1. K2ZnP2O7 (space group P42/mnm): r2SCAN+rVV10 volume per atom 14.3 A^3/atom [experiment: volume = 14.56 Å³/atom (diffraction)]
2. Ba$_{2}$BiPtO$_{6}$ (space group Fm$\bar{3}$m): DFT (r2SCAN) optical transmission window width above the lowest-energy plasmon 0.28 eV, width of the spectral range with hyperbolic behavior 0.00 eV, CIELAB chroma C*$_{ab}$ 9, CIE 1976 lightness (L*) 58, a* (CIE 1976 L*a*b*) -3, b* (yellowness/blueness) -8